Simulation summary

* monoclinic Si4GeSn3 (Cm, #8), -3% uniaxial strain along [100]: MS2 theoretical band gap 0.16 eV
* P63/mmc Ti2GaN(0001)/Fddd Ag2SO4(001) interface: r2SCAN+rVV10 with HSE06 band edges (remark: this method failed a lab check: a barrier's change between two metals on one substrate) Ec − EF at the interface 0.0804 eV, EF − Ev at the interface 3.08 eV
* rhombohedral SrBaCsO6I (R3, #146): r2SCAN static relative permittivity 11.2
* calcium oxide, oxygen self-interstitial (O_i), in the growth that favours it most: r2SCAN with HSE06 band edges charge-state +1 formation energy (EF at the VB maximum) 2.03 eV, charge-state 0 formation energy (EF at the VB maximum) 2.53 eV, charge-state -1 formation energy (EF at the VB maximum) 6.32 eV, charge-state -2 formation energy (EF at the VB maximum) 9.44 eV
* Bi2Si2O7 (C2/m), As on Si's site, in the growth that favours it most: r2SCAN with HSE06 band edges charge-state +1 formation energy (EF at the VB maximum) -1.52 eV, charge-state -1 formation energy (EF at the VB maximum) 2.77 eV
* tetragonal RhCoZr6 (I4/mmm, #139): r2SCAN interband contribution to ε2 at 0.5 eV 96, interband contribution to ε2 at 0.75 eV 74, interband contribution to ε2 at 1 eV 42, interband contribution to ε2 at 1.25 eV 33, interband contribution to ε2 at 1.5 eV 33, interband contribution to ε2 at 2 eV 24
* hexagonal Sn3Sr2O8 (P63mc, #186): r2SCAN conduction-band Fröhlich electron–phonon coupling constant 1.66, electron-polaron binding energy Eb 104 meV, effective mass of the electron polaron 0.49 m_e, Fröhlich electron-phonon coupling parameter for holes 8.88, mean longitudinal optical phonon energy 61 meV
* orthorhombic Al3NiSr (Pnma, #62): r2SCAN interband contribution to ε2 at 3 eV 16, interband contribution to ε2 at 5 eV 6.7
* tetragonal CuNbSi2 (P4/nmm, #129): r2SCAN bulk elastic modulus 173 GPa
* triclinic C9H8ClNO3 (P-1, #2): HSE06+D3 electron effective mass m* 3.70 m_e
* InAuSn (I4/mmm): MACE-MPA-0 (machine-learned potential) c44 1.41 GPa, ν (Hill average) 0.448
* trigonal Ga2Ir2YLa (P-3m1, #164): r2SCAN stiffness coefficient c11 186 GPa, stiffness coefficient c12 135 GPa, stiffness coefficient c13 80.8 GPa, stiffness coefficient c33 107 GPa, stiffness coefficient c44 22.9 GPa, stiffness coefficient c14 8.6 GPa
* Te_Ge substitutional impurity at the NiGe(010)∥Ge(001) interface, 1.55×10¹⁴ per cm²: r2SCAN (remark: a lone dopant may differ; an idealized interface; this method failed its lab check) interfacial segregation energy (Ge bulk reference) -1.34 eV, segregation energy from bulk NiGe -0.53 eV, partitioning energy (bulk NiGe minus bulk Ge) -0.81 eV
* double perovskite barium iron molybdate (Fm-3m, #225): LAK density of states within about 0.2 eV of the Fermi energy 0.183 states/eV per atom, spin polarization P close to the Fermi level -100 %, maximum spin magnetic moment on a single atom 3.957 μ_B [measured: ordered moment 4.1 μB (for Fe, give or take 0.1, at 10 K, by neutron diffraction, on a powder)]
* tetragonal BeMgSi2P4 (I-4, #82): PBEsol, with HSE06's band energies percentage of n-type resistivity due to acoustic-phonon scattering, rounded to the nearest 5% 20 %, electron momentum relaxation time 150 fs, electron mobility along the highest-mobility axis (full matrix elements) 860 cm2/V·s, n-type Seebeck coefficient magnitude predicted by that model for 10¹⁸ carriers/cm³ 320 uV/K, HSE06 electron DOS effective mass 0.39 m_e, basal-plane electron mobility (tetragonal, trigonal or hexagonal crystal) 860 cm2/V·s
* triclinic YbPdC2O6 (P-1, #2): r2SCAN average QTAIM atomic volume of Yb 13.4 Å³, average QTAIM atomic volume of Pd 18.8 Å³, average QTAIM atomic volume of C 3.1 Å³, average QTAIM atomic volume of O 13.7 Å³
* Tl3Sc3PaS8 (R-3m), at 300 K: r2SCAN+rVV10 median group velocity of heat-carrying phonons along the direction of highest thermal conductivity 1.2 km/s, median lifetime of phonons carrying heat along the best-conducting direction 4.9 ps
* rhombohedral Al2C3N6 (R-3c, #167), magnesium substituting for aluminum (Mg_Al): DD-RSH-CAM (remark: further charges may be stable) (-1/0) charge transition level above the VBM 1.12 eV, (-1/0) charge transition level below the CBM 4.43 eV
* tetragonal LiRbTe (P4/nmm, #129): EV93 electron effective mass m* 0.28 m_e
* TiAl(101)/rutile-type RuO2(110) interface: r2SCAN+rVV10 equilibrium interfacial distance d0 0.85 Å
* tetragonal In8Pd4La (I4/mmm, #139): r2SCAN σ_abs/V for a small spherical nanoparticle in water at λ = 400–700 nm 16 μm²/μm³, σ_abs/V for a small spherical nanoparticle in water at λ = 700–1350 nm 4.3 μm²/μm³
* tetragonal ZnCdSi2As4 (I-4, #82): r2SCAN electric field gradient Vzz at As -13.9 ×10²¹ V/m², As-site field-gradient asymmetry parameter 0.81, absolute value of the nuclear quadrupole coupling constant of arsenic 104 MHz, highest zero-field quadrupole resonance frequency of the As nuclei 57.5 MHz
* tetragonal B4CO4 (I-4, #82): HSE06 lowest ω_opt(Γ) (< 0 if imaginary) 494.6 cm⁻¹
* tetragonal Zn4AuAgRh6 (I4/mmm, #139): PET-OMat-S (machine-learned potential) bulk elastic modulus 161 GPa